Simulation summary

Li2Mg(CO3)2 in C2/m by r2SCAN+rVV10 -> ρ_calc 2.43 g/cm^3, energy relative to the most stable decomposition products 42 meV atom⁻¹, cohesion energy 5.52 eV per atom
MoP in P-6m2, +0.75% uniaxial strain along [1-100] by LDA -> cell volume per atom 14.0 A^3/atom; vs experiment: unstrained MoP (P-6m2): volume = 14.35 Å³/atom (diffraction)
Na2Mn3O6 in C2/m by r2SCAN+U -> ΔEf -1.96 eV per atom
KRu2As2 in I4/mmm by r2SCAN -> bulk modulus K 45 GPa
ordered Hg0.5Cd0.5S in P3m1 by PBEsol -> ΔEf -0.40 eV per atom
Cs2PdPb6 in P-62m by r2SCAN+rVV10 -> magnetization M 0.00 μB per atom
Pb2Si in Fm-3m by r2SCAN -> DOS within ~0.2 eV of EF 0.436 states/eV per atom, average band velocity magnitude at EF 8.204 10⁵ m/s
kalsilite KAlSiO4 in P31c, -3% equibiaxial strain in (0001) by LDA -> directional harmonic mean hole mass ⟨1/mh*⟩⁻¹ 1.809 mₑ
CeThOsIr in Amm2 by r2SCAN -> ρ_calc 14.00 g/cm^3, energy relative to the most stable decomposition products 61 meV atom⁻¹, cohesion energy 6.89 eV per atom, total DOS at the Fermi energy 0.68 per eV per atom
δ′-NbN in P6_3/mmc, +2% equibiaxial strain in (0001) by SevenNet-0 (machine-learned potential) (remark: without LO-TO splitting) -> top zone-centre optical mode 450 1/cm
B2 RuSi by PW91 -> cell volume per atom 12.7 A^3/atom
CsCrTe2 in R-3m by r2SCAN -> ρ_calc 5.55 g/cm^3, energy relative to the most stable decomposition products 4 meV atom⁻¹, cohesion energy 2.97 eV per atom